First-principles data

Crystal; Symmetry; Theory; Remark; B/G ratio; Longitudinal sound velocity vL [km s⁻¹]; vt [km s⁻¹]; Debye-averaged speed of sound [km s⁻¹]; Debye temperature TD [K]; κph,min [W/(m·K)]; measured
Mg3Sb2; P-3m1; r²SCAN+rVV10; -; 2.29; 4.30; 2.26; 2.53; 254; 0.56; longitudinal speed of sound 3.794 km/s (polycrystal, resonant ultrasound spectroscopy), transverse speed of sound 1.98 km/s, Debye temperature 241 K (single crystal, calorimetric, T^3 term of low-temperature heat capacity)
Yb2Tl; Pnma; r2SCAN; metallic, and in good metals electrons carry most of the heat; 1.83; 2.46; 1.38; 1.54; 148; 0.31; -
HfZrAu; I4mm; r2SCAN; metallic, and in good metals electrons carry most of the heat; 2.39; 4.07; 2.11; 2.36; 256; 0.61; -
Sc2RhSn; P4/mmm; r2SCAN; metallic, and in good metals electrons carry most of the heat; 2.87; 4.66; 2.27; 2.55; 282; 0.70; -
Fe2Mo2O7(SeO3)2·H2O; C2/c; r²SCAN+U; -; 1.73; 4.56; 2.61; 2.90; 373; 1.0; -
BaSr2Zn; I4/mmm; r2SCAN; metallic, and in good metals electrons carry most of the heat; 1.47; 2.87; 1.71; 1.90; 159; 0.28; -
SrMnOS; Cmc21; r2SCAN; -; 2.18; 5.14; 2.74; 3.06; 335; 0.80; -
LaRhPdSnSb; P4/nmm; r2SCAN; metallic, and in good metals electrons carry most of the heat; 2.83; 4.26; 2.09; 2.35; 249; 0.60; -
C8H6Cl3NO; Pc; r²SCAN+rVV10; -; 2.10; 3.62; 1.96; 2.18; 288; 0.82; -
CaIn3Bi4; C2/m; r²SCAN+rVV10; metallic, and in good metals electrons carry most of the heat; 4.05; 2.65; 1.14; 1.29; 125; 0.29; -
MoIr5; Cmmm; r2SCAN; metallic, and in good metals electrons carry most of the heat; 1.63; 5.68; 3.30; 3.66; 448; 1.2; -
BaLa8Ir4; C2/m; r2SCAN; metallic, and in good metals electrons carry most of the heat; 3.08; 2.54; 1.21; 1.36; 122; 0.25; -